Q: What does SevenNet-l3i5 (machine-learned potential) give for NbCo8 (I4/mmm, tetragonal) (remark: without LO-TO splitting)?
A: The highest optical phonon frequency at Γ is 260 cm^-1.

Task: estimate the DFT-r2SCAN result for V2C (R-3m) (remark: without LO-TO splitting).
Answer: highest optical phonon frequency at Γ 709 cm^-1

Q: What does DFT-PBEsol give for TaRh2Zn (Pmmm, orthorhombic) (remark: without LO-TO splitting)?
A: The highest optical phonon frequency at Γ is 215 cm^-1.

Q: What does DFT-HSE06 give for Nb4CuGa (I422, tetragonal) (remark: without LO-TO splitting)?
A: The highest optical phonon frequency at Γ is 288 cm^-1.

Q: What does DFT-PBEsol give for Ca2InTaO6 (P21/c) (remark: without LO-TO splitting)?
A: The highest optical phonon frequency at Γ is 776 cm^-1.

Q: What does PET-OMat-S (machine-learned potential) give for HfAg2 (P4/nmm, tetragonal) (remark: without LO-TO splitting)?
A: The highest optical phonon frequency at Γ is 150 cm^-1.

Q: What does DFT-PBEsol give for MgGa2HfO6 (R3, rhombohedral) (remark: without LO-TO splitting)?
A: The highest optical phonon frequency at Γ is 671 cm^-1.

In the lab, BaSe (Fm-3m) shows a highest zone-centre phonon of 100 cm⁻¹ (infrared reflection TO mode).
Task: estimate the PET-OMAD-S (machine-learned potential) result for rock-salt BaSe (remark: without LO-TO splitting).
Answer: highest optical phonon frequency at Γ 106 cm^-1

In the lab, AgGaSe2 (I-42d) shows a highest zone-centre phonon of 252.1 cm⁻¹ (polarised infrared spectroscopy).
Task: estimate the r2SCANh result for chalcopyrite AgGaSe2 (remark: without LO-TO splitting).
Answer: highest optical phonon frequency at Γ 245 cm^-1

Q: What does DFT-PBEsol give for Rb2KTlCl4 (P2/m, monoclinic) (at the lattice parameters of Rb2KTlBr4) (remark: without LO-TO splitting)?
A: The highest optical phonon frequency at Γ is 127 cm^-1.

Task: estimate the HSE12 result for Cu2Sb-type MnGeAl (P4/nmm) (remark: without LO-TO splitting).
Answer: highest optical phonon frequency at Γ 372 cm^-1

Q: What does PET-OMAD-S (machine-learned potential) give for BaSrCu2Si2 (P-6m2, hexagonal) (remark: without LO-TO splitting)?
A: The highest optical phonon frequency at Γ is 298 cm^-1.

Q: What does DFT-PBEsol give for HfZr3Pd8 (Immm, orthorhombic) (remark: without LO-TO splitting)?
A: The highest optical phonon frequency at Γ is 197 cm^-1.

Task: estimate the r2SCAN+U result for Li2UBr6 (C2/m, monoclinic) (remark: without LO-TO splitting).
Answer: highest optical phonon frequency at Γ 260 cm^-1